## Ca2PbBr6 (space group P-31m), (10-10) surface, 12.6 Å film
HSE12 results
surface electron affinity (EA): 2.37 eV

## Hf3O3N2 (space group Cm), O on N's site, site 2a at 0.82 0 0.06
r2SCAN with HSE06 band edges results
unpaired electron count at charge +1: 0.00
unpaired electron count at charge 0: 1

## α-Ge, complex formed by a substitutional C atom and an interstitial F atom
HSE06 hybrid DFT results
metastable ε(0/+1) − E<sub>v</sub>: 0.73 eV
metastable E<sub>c</sub> − ε(0/+1): 0.02 eV

## ScUTe<sub>3</sub> (space group #63)
r2SCAN+rVV10 results
atomic volume: 29.9 A^3/atom

## MgHgS<sub>2</sub> (space group #26)
r2SCAN meta-GGA results
vibrational Helmholtz free energy at 50 K: 35 meV per atom
vibrational Helmholtz free energy at 100 K: 30 meV per atom
vibrational Helmholtz free energy at 200 K: 9 meV per atom
vibrational Helmholtz free energy at 298 K: -22 meV per atom
vibrational Helmholtz free energy at 600 K: -159 meV per atom
vibrational Helmholtz free energy at 1000 K: -399 meV per atom

## RaFe2(PO4)2 (space group P-1)
r2SCAN+U results
enthalpy of formation: -2.52 eV per atom

## Na<sub>4</sub>AgF<sub>5</sub> (space group #71)
r2SCAN meta-GGA results
enthalpy of formation: -2.58 eV per atom

## CsRb<sub>2</sub>Mo<sub>3</sub>F<sub>12</sub> (space group #166)
r2SCAN+U results
electron density-of-states effective mass: 8.3 m₀
effective conduction band density of states (300 K): 6e+20 cm^-3
energy of the next same-spin conduction band above the lowest conduction band: 0.00 eV
E<sub>CBM</sub>(opposite spin) − E<sub>CBM</sub>: 0.28 eV
m<sub>h</sub>: 7.6 m₀
DOS effective mass m*<sub>DOS</sub> (holes): 13 m₀

## Na<sub>2</sub>UO<sub>4</sub> (space group #139)
r2SCAN+D3(BJ) results
enthalpy of formation: -2.74 eV per atom
measured: Na2UO4 (α, Pbam): formation enthalpy -1897.7 kJ/mol (298.15 K, solution calorimetry)

## scheelite-type NaO<sub>4</sub>I
DFT (PBEsol) results
remark: without LO-TO splitting
top zone-centre optical mode: 812 1/cm
measured: highest zone-centre phonon 847.3 cm⁻¹ (powder, 293 K, Raman)

## Ba3(BO3)As (space group P63/mmc), holes
HSE06 with spin–orbit coupling results
Seebeck coefficient (1e+18 cm⁻³ doping, 300 K): 641 uV/K
Seebeck coefficient (1e+19 cm⁻³ doping, 300 K): 442 uV/K
Seebeck coefficient (1e+20 cm⁻³ doping, 300 K): 244 uV/K
Seebeck coefficient (1e+21 cm⁻³ doping, 300 K): 53 uV/K

## HgSnN<sub>2</sub> (space group #122)
DFT (PBEsol) results
lowest optical-branch frequency at the BZ center (negative for an imaginary mode): 56.62 1/cm

## Sc<sub>6</sub>Sn<sub>2</sub>O(0001) surface (space group #164), 5.1 Å film
MACE-MPA-0 (machine-learned potential) results
specific surface energy: 1.09 J m⁻²

## IrSi<sub>2</sub> (space group #64)
rev-vdW-DF2 results
calculated energy band gap: 0.00 eV

## Cd<sub>2</sub>HgSSe<sub>2</sub>(100) surface (space group #119), 4.3 Å film
DFT-LDA results
calculated E<sub>g</sub>^dir: 1.465 eV

## NaAs<sub>4</sub>N<sub>3</sub>O<sub>6</sub> (space group #191)
SOGGA results
remark: doubtful: it includes the strain energy of another functional's geometry
enthalpy of formation: -0.90 eV per atom

## PaPdPN (space group #129)
r2SCAN meta-GGA results
net spin moment: 0.00 μ_B/atom

## BaSrZn<sub>3</sub>(170) surface (space group #63), terminated by Zn over BaZn
r2SCAN+rVV10 results
E<sub>vac</sub> − E<sub>F</sub>: 2.92 eV

## Ti<sub>6</sub>N(2-1-11) surface (space group #162)
r2SCAN meta-GGA results
remark: on (2−1−11), next to Ti
dissociative chemisorption energy of H<sub>2</sub> with fragments on neighbouring sites at the r²SCAN level: -2.68 eV

## Ni3P2 (space group P-4m2), +1% uniaxial strain along [100]
r2SCAN+rVV10 results
atomic volume: 12.0 A^3/atom

## Ca2InSbO6 (space group P21/c)
r2SCAN meta-GGA results
average QTAIM atomic volume of Ca: 11.6 Å^3
average QTAIM atomic volume of In: 11.3 Å^3
average QTAIM atomic volume of Sb: 8.8 Å^3
average QTAIM atomic volume of O: 13.6 Å^3

## Hf2GaC (space group P63/mmc), neutral C vacancy, C-rich
r2SCAN meta-GGA results
formation energy: 3.67 eV

## RbKPb2F6 (space group Amm2)
HSE06 hybrid DFT results
calculated energy band gap: 4.56 eV

## KNbS2 (space group P-6m2)
PET-MAD-S 1.6 (machine-learned potential) results
lowest optical-branch frequency at the BZ center (negative for an imaginary mode): 116.5 1/cm
directionally averaged lattice thermal conductivity κ<sub>L</sub> at room temperature: 14.19 W/(m K)
κ<sub>L</sub> (⊥ c, 300 K): 17.89 W/(m K)
phonon thermal conductivity along the c-axis at room temperature: 6.789 W/(m K)
orientation-averaged phonon thermal conductivity at room temperature for isotopically pure material: 14.47 W/(m K)